First-principles data

According to r²SCAN+rVV10, C32H24N2O2 (C2) has a mean Bader charge on carbon atoms of 0.11 e, a mean Bader charge on hydrogen atoms of 0.06 e, a mean Bader charge on oxygen atoms of -1.16 e and a mean Bader charge on nitrogen atoms of -1.32 e.

At the r2SCAN level, intermetallic ScPtAl (Pnma) shows a root-mean-square displacement of Sc along one axis at 0 K of 0.047 Å, a root-mean-square displacement of Pt along one axis at 0 K of 0.032 Å and a root-mean-square displacement of Al along one axis at 0 K of 0.050 Å.

At the r2SCAN level, intermetallic Y5ZrPt6 (Immm) shows a spectral extent of optical hyperbolicity of 0.00 eV and an average imaginary part of the interband relative permittivity (800–2500 nm) of 18.

According to rev-vdW-DF2, intermetallic InBi (P4/nmm) (+1.6% (001) biaxial strain) has a mean atomic volume of 31.9 Å³/atom. In the lab, unstrained InBi (P4/nmm) shows a volume of 29.88 Å³/atom (diffraction).

According to r²SCAN+rVV10, tetragonal CuGaS2(110) covered by cubic MgSe(100) has a work of separation W_sep of 0.579 J/m², a shortest interfacial contact distance of 2.45 Å and an interface dipole of -1.31 eV.

At the r2SCAN level, the tungsten molybdenum oxide WMo2O6 (P4_2/mnm) shows a mean atomic volume of 11.1 Å³/atom.

At the HSE06 level, ordered SnTe0.25Se0.5S0.25 (P2/m) shows a calculated energy gap of 0.00 eV.

At the LDA level, AlB2-type ZrB2 shows a near-Fermi-level density of states (DOS, window half-width ≈ 0.4 eV) of 0.105 states/eV per atom.

At the r²SCAN+rVV10 level, K4NaCuO2Se (P4/mmm) shows an EFG V_zz (O) of 6.45 ×10²¹ V/m², an EFG asymmetry parameter η at the O site of 0.00, a magnitude of e²qQ/h at the O site of 3.99 MHz, a highest nuclear quadrupole resonance frequency of oxygen of 1.20 MHz, an EFG V_zz (Se) of -2.19 ×10²¹ V/m² and an EFG asymmetry parameter η at the Se site of 0.00.

According to r2SCAN, Ru3IrO8 (Immm) has an Ir–O nearest-neighbor distance of 1.94 Å and a Ru–O nearest-neighbor distance of 1.94 Å.

According to r²SCAN+rVV10, non-crystalline Ge0.85Al0.1La0.05O1.925 (remark: a learned potential made the glass; this method failed its lab check; its conductivities tend to be low) has an Allen-Feldman thermal conductivity at 600 K of 0.686 W m-1 K-1.

At the r2SCAN level, intermetallic Ti2PtGa (P4/mmm) shows a calculated energy gap of 0.00 eV.

At the r2SCAN level, the zinc-blende GaP(110) surface (outermost layer GaP, subsurface GaP) shows a surface formation energy of 0.92 J/m². As measured, the (110) surface of GaP (F-43m) has a surface energy of 0.94 J/m² ((110) face, fracture energy, fracture experiments).

At the MACE-MPA-0 (machine-learned potential) level, Lu2Sc3Ga2N7 (I4mm) shows a mean atomic volume of 11.7 Å³/atom.

At the r2SCAN level, intermetallic Rh2CuAl4 (R-3m) shows a formation energy of -0.77 eV per atom.

At the HSE06 level, a neutral interstitial boron atom in MgPd7Sb2As2 (C2/m) (relative to the pure elements, supercell of 48 atoms) (remark: doubtful: it includes the strain energy of another functional's geometry) shows a formation energy E_f of 0.57 eV.